Computed values

* SrMg₂Bi₂ (space group P-3m1), Hᵢ: r²SCAN+rVV10 with HSE06 band edges charge-state transition level (+1/−1) referenced to the VBM 0.20 eV, charge-state transition level (+1/−1) under the CBM 0.93 eV
* Ti₃Cu₄Si₄ (space group Immm): r2SCAN bulk modulus K 155 GPa
* BiMnO₃ (space group C2/c): r²SCAN+U principal EFG component Vzz at the Bi site -39.0 ×10²¹ V/m², bismuth electric field gradient (EFG) asymmetry parameter 0.29, Bi NQCC (absolute value) 398 MHz, highest ν_NQR(Bi) 65.8 MHz
* Sr₂Ni₄InSn₃ (space group P-4m2): r2SCAN principal EFG component Vzz at the Sr site 1.16 ×10²¹ V/m², strontium electric field gradient (EFG) asymmetry parameter 0.23, Sr NQCC (absolute value) 8.59 MHz, highest ν_NQR(Sr) 1.43 MHz, principal EFG component Vzz at the In site -2.90 ×10²¹ V/m², indium electric field gradient (EFG) asymmetry parameter 0.00
* Sr₂YSbO₆ (space group P2₁/c), 121Sb Mössbauer spectrum: r2SCAN Sb isomer shift relative to InSb 8.40 mm/s, Sb quadrupole coupling constant -0.36 mm/s, principal EFG component Vzz at the Sb site 0.81 ×10²¹ V/m², antimony electric field gradient (EFG) asymmetry parameter 0.88
* Sr₃CaHg (space group Cm): r2SCAN (remark: the magnetic order is undecided) largest atomic magnetic moment 0.08 μ_B, saturation magnetic polarisation Js 0.02 T, absolute value of the spin polarization at EF 19 %
* CdS (space group P6₃mc), Co_Cd, 2b position, fractional coordinates 1/3, 2/3, 0.17: r²SCAN+rVV10 with HSE06 band edges (remark: further charges may be stable) 0–0 transition energy for electron capture starting from charge state +1 1.94 eV, structural relaxation energy after a defect of charge +1 captures an electron 0.19 eV, average phonon energy for electron capture in charge state +1 36 meV, lower bound to the Huang-Rhys S factor for electron capture at a centre in charge state +1 5.4, classical barrier for nonradiative electron capture in the +1 charge state 3.94 eV, luminescence peak if a centre of charge +1 captures an electron radiatively 1.75 eV
* BaTe₂O₆ (space group Cmcm), holes: HSE06 + SOC max. power factor/τ (T = 300 K) 12 ×10¹⁰ W/(m K² s), max. power factor/τ (T = 600 K) 28 ×10¹⁰ W/(m K² s), max. power factor/τ (T = 900 K) 38 ×10¹⁰ W/(m K² s)
* Mn2ZnGa (space group P4/mmm): r2SCAN magnetic moment 0.00 μB/atom
* Ge3Sn2S3Te2 (space group Cm): PET-OMAD-S (machine-learned potential) Hill-averaged shear modulus GH 19.98 GPa, Hill-averaged Young's modulus 51.03 GPa, Voigt-Reuss-Hill Poisson ratio ν_VRH 0.277, longitudinal wave velocity of the polycrystalline aggregate 3.410 km/s, vt (polycrystal) 1.894 km/s, elastic Debye temperature θD 217.6 K
* Pt₂As (space group C2/m): r2SCAN real part of the dielectric function at 633 nm -3.3, imaginary part of the dielectric constant at a wavelength of 633 nm 22
* La₃Ru₂Sn₃ (space group C2/m): r2SCAN computed band gap 0.00 eV
* AgGaSiS₄ (space group I-4), F_S: r²SCAN with HSE06 band edges emission FWHM at 300 K for hole capture in charge state 0 0.55 eV
* C₂₄H₂₄N₂O₁₂ (space group P-1): r²SCAN+rVV10 E_hull 185 meV per atom, crystal binding energy relative to isolated atoms 5.04 eV atom⁻¹, ρ 1.69 g/cc
* A15 Nb₃Au, under biaxial strain of +1% in the (110) plane: vdW-DF3-opt2 cell volume per atom 17.7 Å^3/atom [experimental value: unstrained Nb3Au (Pm-3n): volume 17.66 Å³/atom (diffraction)]
* V₃Al₂C (space group P4₁32): r2SCAN volume-specific absorption cross-section σ_abs/V of a small sphere in H₂O (400–700 nm) 13 μm²/μm³, volume-specific absorption cross-section σ_abs/V of a small sphere in H₂O (700–1350 nm) 4.7 μm²/μm³